Simulation summary

Sr2Cu3O6 (strontium copper oxide) [C2/m, monoclinic] by DFT-PBE → largest atomic moment 0.15 μB, magnetisation 0.00 T, size of the spin polarisation at Fermi level 0.0 %, lead of parallel spins over the best other order -2.6 meV per magnetic atom
Na2Mn3F12 (sodium manganese fluoride) [P2, monoclinic] by r2SCAN+U (remark: the magnetic order is undecided) → largest atomic moment 4.09 μB, magnetisation 0.58 T, lead of parallel spins over the best other order 0.0 meV per magnetic atom
intermetallic Mn2Ir4ZnGa [P4/mmm, tetragonal] by DFT-r2SCAN → largest atomic moment 3.69 μB, magnetisation 0.00 T, size of the spin polarisation at Fermi level 0.0 %, lead of parallel spins over the best other order -95 meV per magnetic atom
NaMnP (sodium manganese phosphide) [P4/nmm, tetragonal] by r2SCAN+rVV10 → largest atomic moment 3.73 μB, magnetisation 0.00 T, lead of parallel spins over the best other order -546 meV per magnetic atom; vs measured: ordered moment 3.63 μB (for Mn, at 15 K, by neutron diffraction)